Computed values

| Compound | Space group | Case | Functional | Remark | Result | lab value |
|---|---|---|---|---|---|---|
| Ba2TiO4(001) (P21/c) covered by NbN(100) (Fm-3m) | - | - | r²SCAN+rVV10 with HSE06 band edges | this method failed a lab check: a barrier's change between two metals on one substrate | n-type barrier height 2.06 eV; p-type barrier height 3.70 eV | - |
| monoclinic SnZnO2 | C2/m, #12 | free carriers (electrons) | r²SCAN+SOC | - | 900 K Seebeck coefficient when doped to 1e+18 carriers per cubic centimeter -627 μV K⁻¹; 900 K Seebeck coefficient when doped to 1e+19 carriers per cubic centimeter -429 μV K⁻¹; 900 K Seebeck coefficient when doped to 1e+20 carriers per cubic centimeter -237 μV K⁻¹; 900 K Seebeck coefficient when doped to 1e+21 carriers per cubic centimeter -85 μV K⁻¹ | - |
| hexagonal Sn2Ni3Ba | P63/mmc, #194 | - | r2SCAN | - | nearest-neighbour Ni–Sn distance 2.49 Å; Ni–Ni nearest-neighbor distance 2.61 Å; nearest-neighbour Ba–Sn distance 3.48 Å | - |
| CaYIrAg | P4mm | - | r2SCAN | - | nearest-neighbour Y–Ir distance 2.87 Å; nearest-neighbour Ca–Ir distance 3.05 Å; nearest-neighbour Y–Ag distance 3.16 Å | - |
| Ni3Si0.75Sn0.25 | Pm-3m | random alloy | r2SCAN | - | average Ni–Si bond length 2.47 Å; average Ni–Sn bond length 2.56 Å | - |
| Co2MnAl(110) (Fm-3m) deposited on Pd(110) (Fm-3m) | - | - | r²SCAN+rVV10 | - | W_sep 4.54 J/m2; closest atomic contact across the interface 2.48 Å; Φ(film) − Φ(substrate) 0.0882 eV | - |
| rhombohedral BiBa2SbO6 | R-3, #148 | - | PBEsol | - | V/N 15.6 Å³/atom | volume = 15.66 Å³/atom (diffraction) |
| orthorhombic Al4NAs3 | Pmm2, #25 | - | HSE06 | - | calculated band gap 0.00 eV | - |
| AcSnSbO6 | P-31c | - | r2SCAN | - | occupation n_5p per Sn atom 0.9; occupied Sn 5p band centre relative to the VBM -3.22 eV; occupation n_5s per Sb atom 0.7; occupied Sb 5s band centre relative to the VBM -7.20 eV; occupation n_5p per Sb atom 1.1; occupied Sb 5p band centre relative to the VBM -3.87 eV | - |
| cubic BeIr2Ti | Fm-3m, #225 | - | r2SCAN | - | formation energy from the elements -0.89 eV atom⁻¹ | - |
| tetragonal Ba3GeO5 | I4/mcm, #140 | (100) surface, outermost layer Ba, subsurface 2 O, from the bulk band edges | r2SCAN | - | CBM depth below vacuum -0.21 eV | - |
| orthorhombic Ca7GeN6 | Pbcn, #60 | - | HSE06 | - | calculated minimum direct band gap 2.78 eV; calculated E_gap with SO coupling 2.79 eV | - |